Calculated properties

In experiments on Ba2YInTe5 (Cmc21), the band gap is 1.36 eV (powder, diffuse reflectance). Within LC-ωPBE, Ba2YInTe5 in Cmc21 (r2SCAN+rVV10 optimized structure) is found to have a calculated E_g^dir of 5.66 eV.
Within HSE06, Na3USe4 in Cmmm is found to have a calculated E_g^dir of 1.85 eV.